Within vdW-DF3-opt2, rhombohedral KBO2 (space group R-3c) is found to have a mean atomic volume of 13.9 Å^3/atom. When KBO2 (R-3c) is measured, the volume is 14.37 Å³/atom (diffraction). tetragonal Li4NpO5 (space group I4/m) was studied in r2SCAN+rVV10, where its net spin moment equals 0.00 Bohr magnetons per atom. tetragonal Ga7N2P5 (space group I-4m2) was studied in PET-OMat-S (machine-learned potential), where its bulk modulus B equals 90 GPa. silicon aluminum oxide glass (Si0.88Al0.12O1.94) was studied in r2SCAN+rVV10 (remark: a learned potential made the glass; the cells have voids), where its harmonic phonon specific heat at 100 K equals 0.259 J/(g K), its harmonic phonon specific heat at 150 K equals 0.411 J/(g K), its harmonic phonon specific heat at 200 K equals 0.540 J/(g K), its harmonic phonon specific heat at 250 K equals 0.648 J/(g K), its harmonic phonon specific heat at 300 K equals 0.739 J/(g K) and its harmonic phonon specific heat at 400 K equals 0.878 J/(g K). α-PtO2 (space group P-3m1) was studied in r2SCAN + SOC, where its intrinsic thermopower at 900 K equals -446 μV/K. monoclinic Y10Ta4O25 (space group Pm) was studied in r2SCAN, where its enthalpy of formation equals -3.65 eV per atom. Within r2SCAN, trigonal PtAl4Ge5 (space group P-3m1) is found to have an enthalpy of formation of -0.26 eV per atom. wurtzite-kesterite Ag2ZnSiS4 (-1.5% (010) biaxial strain) was studied in r2SCAN, where its softest optical mode frequency at q = 0 (negative if unstable) equals 32.82 cm-1, its one-third of the trace of the high-frequency dielectric tensor equals 5.846 and its zero-frequency electronic refractive index (directional average) equals 2.418. Within HSE06 + SOC, hole-type charge carriers in akimotoite (MgSiO3) (space group R-3) is found to have a maximum PF/τ at 300 K of 28 ×10¹⁰ W/(m K² s), a maximum PF/τ at 600 K of 44 ×10¹⁰ W/(m K² s) and a maximum PF/τ at 900 K of 47 ×10¹⁰ W/(m K² s). Within r2SCAN, orthorhombic CaY2Zn2 (space group Cmcm) is found to have an optical absorption per unit volume of a small spherical particle in water between 400 and 700 nm of 20 μm²/μm³ and an optical absorption per unit volume of a small spherical particle in water between 700 and 1350 nm of 7.4 μm²/μm³. Within r2SCAN+rVV10 with HSE06 band edges, antisite Te on the In sublattice in monoclinic In2Te2Se (space group Cc) (at (0.05, 0.26, 0.51), Wyckoff 4a) is found to have a full width at half maximum of the emission band at 300 K for electron capture at charge 0 of 0.34 eV. Within r2SCAN+rVV10, triclinic C18H42N4O4 (space group P-1) is found to have a minimum hydrogen–oxygen bond distance d_min of 0.98 angstrom, a minimum hydrogen–nitrogen bond distance d_min of 1.01 angstrom, a minimum carbon–hydrogen bond distance d_min of 1.09 angstrom and a minimum carbon–oxygen bond distance d_min of 1.27 angstrom. MAX-phase Nb2GaC was studied in r2SCAN, where its thermal pressure slope ∂Pth/∂T along a at 300 K equals 3.8 MPa/K, its ∂Pb/∂T at constant strain at 300 K equals 3.8 MPa/K and its temperature derivative of thermal pressure in the c direction at 300 K equals 3.9 MPa/K. cubic Cu3Si (space group Pm-3m) was studied in PBEsol, where its softest optical mode frequency at q = 0 (negative if unstable) equals 143.6 cm-1. monoclinic Ag5In2F12 (space group C2/m) was studied in HSE06, where its calculated electronic band gap equals 1.72 eV. trigonal Ca2Ni3CuSiGe (space group P3m1) (periodic 2/2 multilayer) was studied in WC (remark: doubtful: it includes the strain energy of another functional's geometry), where its enthalpy of formation equals -0.47 eV per atom. TlTiVO5 (space group Pna21) was studied in r2SCAN+U, where its shear modulus of elasticity equals 34 GPa and its elastic modulus equals 84 GPa. orthorhombic Ag2CuSbS4 (space group Pmn21) was studied in HSE06, where its calculated electronic band gap equals 1.04 eV. Within r2SCAN, rhombohedral Mg3MoO6 (space group R3) is found to have a conduction-band effective mass of 3.00 m_e. orthorhombic NiAuF (space group Cmc21) was studied in r2SCAN, where its magnitude of the Ni spin magnetic moment with spin-orbit coupling equals 1.40 μ_B. Within r2SCAN, rhombohedral SrRhPt2Ga4 (space group R-3m) is found to have a shear modulus of elasticity of 33.3 GPa, an elastic modulus of 88.9 GPa, a Poisson's ratio of 0.34, a density ρ of 9.73 g/cm3, a bulk modulus B of 84.2 GPa and a universal anisotropy index (5G_V/GR + KV/KR − 6) of 4.5. An Al vacancy in rhombohedral ZnAlAsSe (space group R3m) was studied in r2SCAN with HSE06 band edges, where its full width at half maximum of the emission band at 300 K for electron capture at charge 0 equals 0.29 eV. Within r2SCAN, tetragonal LaNiRhGe2 (space group I-4m2) is found to have an optical absorption per unit volume of a small spherical particle in water between 400 and 700 nm of 18 μm²/μm³ and an optical absorption per unit volume of a small spherical particle in water between 700 and 1350 nm of 8.3 μm²/μm³. Au(110) (Fm-3m) on CaMg2Bi2(0001) (P-3m1) was studied in r2SCAN+rVV10 (remark: this method failed a lab check: work of separation), where its work of separation W_sep equals 1.99 J/m^2. Within HSE06, MnTiO3 (space group R3c) is found to have an electronic part of the relative permittivity (εel) of 5.19, a refractive index of 2.28, a birefringence of 0.151, a below-gap reflectance of 0.152 and an electronic polarizability of 7.49 Å³ per formula unit. Experimentally, MnTiO3 (pyrophanite) has a refractive index of 2.48 (at 589 nm, anisotropic crystal). Experimentally, MnTiO3 (pyrophanite, R-3) has a size of the birefringence of 0.27 (at 589 nm). trigonal KY(SO4)2 (space group P-3) was studied in r2SCAN, where its Vzz at the K nucleus equals 0.98 ×10²¹ V/m², its EFG asymmetry parameter η at the K site equals 0.00, its magnitude of the K quadrupole coupling constant equals 1.43 MHz, its highest ν_NQR(K) equals 0.713 MHz, its Vzz at the Y nucleus equals -4.10 ×10²¹ V/m² and its EFG asymmetry parameter η at the Y site equals 0.00. Within a photodiode's simulation (drift-diffusion, with HSE06's gap and carriers and r2SCAN+rVV10's spectrum), scheelite-type ZrGeO4 (remark: for evenly absorbed light, since the calculation absorbs none) is found to have a photodiode f_3dB of 2.27 GHz and a saturation current density J_sat of 1276.3 A/cm². rhombohedral Li2TaNbO6 (space group R3) was studied in r2SCAN, where its average linear thermal expansion coefficient at 300 K equals 12.2 ppm/°C, its average linear thermal expansion coefficient between 300 and 1000 K equals 14.2 ppm/°C, its full-QHA average linear expansion coefficient α at 300 K equals 13.0 ppm/°C, its Grüneisen parameter γ at 300 K equals 1.46, its thermal pressure coefficient at 300 K equals 4.3 MPa/K and its ZPE-induced relative change in equilibrium volume equals 1.08 % of volume. wurtzite-derived Mg2PN3 was studied in rev-vdW-DF2, where its enthalpy of formation equals -1.10 eV per atom. Within PBEsol, LuRuZn2 (space group I4/mmm) is found to have a softest optical mode frequency at q = 0 (negative if unstable) of 110.0 cm-1, a basal-plane ρe-ph at 300 K of 13.16 uOhm cm, a phonon-limited electrical resistivity ρc at 300 K of 16.24 uOhm cm, a dimensionless electron–phonon coupling λel-ph of 0.278 and a mean free path of electrons at 300 K of 9.785 nm. Within r2SCAN, tetragonal Ca2Zn4In3Ga (space group P-4m2) is found to have a plasma frequency of 6.01 eV, an rms Fermi velocity ⟨v_F²⟩^(1/2) of 9.18 ×10⁵ m/s, a resistivity–mean free path product (ρλ) of 12.9 ×10⁻¹⁶ Ω m², a lowest Drude plasma frequency of 5.35 eV, a largest principal plasma frequency of 6.32 eV and a resistivity scaling figure of merit ρλ for the best axis of 11.8 ×10⁻¹⁶ Ω m². The (111) surface of FeN (space group F-43m) (ending in Fe over N, from the bulk band edges) was studied in r2SCAN, where its CBM depth below vacuum equals 4.29 eV.